Task: estimate the r²SCAN+rVV10 with HSE06 band edges result for cubic SrTiO₃ (100) with a tetragonal BiOI (001) overlayer.
Answer: valence offset (film less substrate) -0.435 eV and conduction offset (film less substrate) -1.76 eV

When NiTiO3 (R-3) is measured, the volume is 10.11 Å³/atom (diffraction).
Task: estimate the HSE06 result for ilmenite nickel(II) titanate (space group #148) (remark: not the ground state).
Answer: volume 10.0 Å³ per atom

In the lab, Mn2BaSb2 (I4/mmm) shows a band gap of 0.41 eV (tetragonal ThCr2Si2-type, four-probe electrical resistivity).
Task: estimate the HSE06 result for Mn₂BaSb₂ (space group #139) (remark: not the ground state; doubtful: it relaxed to a cell whose proportions differ from the given one's by over 8%).
Answer: calculated band gap 0.00 eV

Q: What does r²SCAN+rVV10 with HSE06 band edges give for Mg_Cu in InCuGeSe₄ (space group #82) (in the growth that favours it most)?
A: The formation energy with Fermi level in mid gap is 0.70 eV.

Task: estimate the r²SCAN+rVV10 result for Sn4PSe3 (space group P2/c).
Answer: energy of formation -0.31 eV per atom

Q: What does r2SCAN give for Zn₅Pt₄Mn (space group #51)?
A: The mean Bader basin volume (Mn) is 12.3 Å³, the mean Bader basin volume (Pt) is 18.7 Å³ and the mean Bader basin volume (Zn) is 11.0 Å³.

Task: estimate the r2SCAN result for InScO₃ (space group #148) (at 600 K).
Answer: lattice thermal conductivity (a) 5.5 W/(m K), lattice thermal conductivity (b) 5.5 W/(m K) and lattice thermal conductivity (c) 5.1 W/(m K)

Q: What does PBEsol give for ScHf₂Mg₂ (space group #139)?
A: The energy of formation is 0.05 eV per atom.

Q: What does r2SCAN give for In₂Mg₇Ba₃ (space group #10)?
A: The width of hyperbolic range is 0.00 eV and the mean interband ε2 from 800 to 2500 nm is 32.

Task: estimate the r²SCAN+rVV10 with HSE06 band edges result for rhombohedral Bi₂Se₃ (0001) with an orthorhombic ZrGeTe₄ (010) overlayer.
Answer: valence offset (film less substrate) 0.972 eV and conduction offset (film less substrate) 1.39 eV

Q: What does r2SCAN give for Ga₃Mg₅Sr₂ (space group #36)?
A: The energy of formation is -0.27 eV per atom.

Task: estimate the r²SCAN+rVV10 result for PdCs₂I₂Br₄ (space group #139) (at 300 K).
Answer: median free path (heat carriers) 4.6 nm, median speed (heat carriers) 1.4 km/s and median lifetime (heat carriers) 3.4 ps

Task: estimate the r²SCAN+rVV10 result for La₂OTe₂ (space group #72) (at 300 K).
Answer: lattice thermal conductivity 2.4 W/(m K), isotopically pure lattice thermal conductivity 2.4 W/(m K), lattice thermal conductivity in 100 nm grains 1.8 W/(m K), lattice thermal diffusivity 1.7 mm²/s, isochoric heat capacity 1.40 MJ/(m³ K) and heat capacity weighted anharmonic linewidth percent of frequency 2.5

Q: What does r2SCAN give for NbSc₅ (space group #65)?
A: The mean spins within spheres (Nb) is 0.17 μB.

Q: What does r2SCAN give for SrCuPuS4 (space group P21/m)?
A: The calculated band gap with spin-orbit coupling is 0.00 eV.

Q: What does r2SCAN give for Cu₄Sc₂YGe₄ (space group #71)?
A: The elastic constant (C11) is 214 GPa, the elastic constant (C12) is 76.8 GPa, the elastic constant (C13) is 53.6 GPa, the elastic constant (C22) is 201 GPa, the elastic constant (C23) is 65.5 GPa and the elastic constant (C33) is 224 GPa.